With DFT-r2SCAN, we obtain for YAgSi (P-62m, no. 189) a solar absorptance α_s (opaque) of 51 %, a visible light transmittance of a 10 nm film of 25 %, an energy width ΔE of the hyperbolic window of 0.00 eV and an average interband contribution to Im(ε) in the 800–2500 nm range of 20. With DFT-r2SCAN, we obtain for Po2Te (C2/m) a bulk elastic modulus of 27 GPa. With DFT-r2SCAN, we obtain for Ti6Ir5Zn (C2/m) a DOS(E_F) (with SOC) of 0.43 per eV per atom and an atomization energy per atom with SOC of 5.95 eV per atom. Calculations on ordered CuGa0.5Al0.5Te2 (I-42m, no. 121) (absolute temperature 300 K) with r²SCAN+rVV10 yield a lattice thermal conductivity κ_L of 13 W/mK, a lattice thermal conductivity κ_pure of isotopically pure material of 13 W/mK, a lattice contribution to the thermal conductivity with 100 nm grains of 5.2 W/mK, a lattice heat diffusivity of 8.6 mm²/s, a constant-volume heat capacity of 1.46 MJ/(m³ K) and a specific-heat-weighted anharmonic phonon linewidth in percent of frequency of 0.98. Calculations on PbSb2O6 (P-31m) (+0.75% uniaxial strain along [1-100]) with SevenNet-l3i5 (machine-learned potential) yield a mean atomic volume of 15.3 Å³ per atom. Measurements on unstrained PbSb2O6 (P-31m) find a volume of 14.54 Å³/atom (diffraction). With r²SCAN+rVV10, we obtain for Ag2CuSbSe4 (I-42m, no. 121) a K/G of 4.11, a longitudinal sound velocity v_L of 3.58 km/s, a shear sound velocity of 1.53 km/s, an average sound velocity of 1.73 km/s, a θ_Debye of 176 K and a κ_L,min of 0.43 W/mK. Calculations on holes in Ag4CdSi2S7 (Cc) with r²SCAN + spin-orbit coupling yield a Seebeck coefficient S at T = 600 K and doping concentration 1e+18 cm⁻³ of 638 μV/K, a Seebeck coefficient S at T = 600 K and doping concentration 1e+19 cm⁻³ of 440 μV/K, a Seebeck coefficient S at T = 600 K and doping concentration 1e+20 cm⁻³ of 242 μV/K and a Seebeck coefficient S at T = 600 K and doping concentration 1e+21 cm⁻³ of 56 μV/K. Calculations on holes in orthorhombic MgGeN2 with r²SCAN + spin-orbit coupling yield a Seebeck coefficient S at T = 300 K and doping concentration 1e+18 cm⁻³ of 546 μV/K, a Seebeck coefficient S at T = 300 K and doping concentration 1e+19 cm⁻³ of 350 μV/K, a Seebeck coefficient S at T = 300 K and doping concentration 1e+20 cm⁻³ of 174 μV/K and a Seebeck coefficient S at T = 300 K and doping concentration 1e+21 cm⁻³ of 85 μV/K. With DFT-r2SCAN, we obtain for CdPa4O10 (I4/m, no. 87) a mean atomic volume of 13.3 Å³ per atom. Calculations on YPdAuSi2 (I-4m2, no. 119) with DFT-r2SCAN yield a PDOS(E_F) of yttrium 4d orbitals per eV per atom of Y of 0.46, a PDOS(E_F) of palladium 4d orbitals per eV per atom of Pd of 0.21, a PDOS(E_F) of gold 5d orbitals per eV per atom of Au of 0.098 and a PDOS(E_F) of silicon 3p orbitals per eV per atom of Si of 0.24. Calculations on electrons in rutile PtO2 (P4_2/mnm, no. 136) with HSE06 + spin-orbit coupling yield a maximum PF/τ at 300 K with a Seebeck coefficient of at least 100 μV/K in magnitude of 2.6 ×10¹⁰ W/(m K² s). Calculations on AuRhS2 (R-3m, no. 166) with r²SCAN + spin-orbit coupling (remark: The undoped crystal's own electrons and holes change the coefficient by 10 μV/K or more up to 10¹⁸ per cm³ at 600 K and up to 10¹⁹ at 900 K, and the second set's often at heavier doping and lower temperature too. Those values, of which some even have their sign reversed, hang on the gap, and on giving electrons and holes the same relaxation time. r2SCAN usually makes a gap too narrow. HSE06 gives these bands a gap of 1.53 eV) yield an undoped electrical conductivity over relaxation time along the a axis at 600 K of 0.0039 ×10¹⁸ per Ω m s, an undoped electrical conductivity over relaxation time along the a axis at 900 K of 0.11 ×10¹⁸ per Ω m s, an intrinsic σ/τ along c at 600 K of 0.0074 ×10¹⁸ per Ω m s and an intrinsic σ/τ along c at 900 K of 0.21 ×10¹⁸ per Ω m s. Calculations on cubic ScF3 with DFT-r2SCAN yield a K/G of 2.25, a longitudinal sound velocity v_L of 7.80 km/s, a shear sound velocity of 4.12 km/s, an average sound velocity of 4.60 km/s, a θ_Debye of 540 K and a κ_L,min of 1.4 W/mK. Calculations on FeAs2(101) with a ZnGa2O4(100) overlayer with r²SCAN+rVV10 yield a minimum atom–atom distance between film and substrate of 1.95 Å and an interfacial dipole of 0.900 eV. With r²SCAN with HSE06's shift, we obtain for a-Si39Ge28S33 (remark: a learned potential made the glass) an index of refraction at 1550 nm of 3.202. With r²SCAN+U, we obtain for V4O5F7 (P1, no. 1) a Θ_CW of -20 K. With DFT-r2SCAN, we obtain for the 99Ru Mössbauer spectrum of C15 ThRu2 an EFG asymmetry parameter η at the Ru site of 0.00. With r²SCAN+D4, we obtain for AgSe (R-3m, no. 166) a total magnetic moment per atom of 0.00 μ_B/atom. Calculations on MgRu3Si2 (P4/mmm, no. 123) with DFT-r2SCAN (remark: metallic, and in good metals electrons carry most of the heat) yield a K/G of 1.94, a longitudinal sound velocity v_L of 6.45 km/s, a shear sound velocity of 3.57 km/s, an average sound velocity of 3.97 km/s, a θ_Debye of 501 K and a κ_L,min of 1.4 W/mK. Calculations on Sr2Pd3PtZn4 (P-4m2, no. 115) with DFT-r2SCAN yield an abs. cross section per particle volume (small sphere in water, 400–700 nm) of 27 μm²/μm³ and an abs. cross section per particle volume (small sphere in water, 700–1350 nm) of 4.2 μm²/μm³. Calculations on C10H12P2O4 (P-1, no. 2) with rVV10 yield a mean atomic volume of 10.4 Å³ per atom. Calculations on Ta2CoSi2 (C2/m, no. 12) with DFT-r2SCAN yield an avg. Bader charge (Ta) of 1.10 e, an avg. Bader charge (Co) of -0.87 e and an avg. Bader charge (Si) of -0.67 e. With r²SCAN+rVV10, we obtain for AgInZrSe3 (P21/m) a G of 18.0 GPa, an E of 46.7 GPa, a transverse contraction ratio of 0.30, a mass per unit volume of 6.13 g/cm^3, a bulk modulus B of 37.1 GPa and a universal anisotropy index A^U of 1.9. Calculations on monoclinic TbNbO4 (absolute temperature 600 K) with DFT-r2SCAN yield a phonon thermal conductivity along the a axis of 2.8 W/mK, a κ_ph ∥ b of 2.3 W/mK and a lattice thermal conductivity κ_l in the c direction of 2.9 W/mK.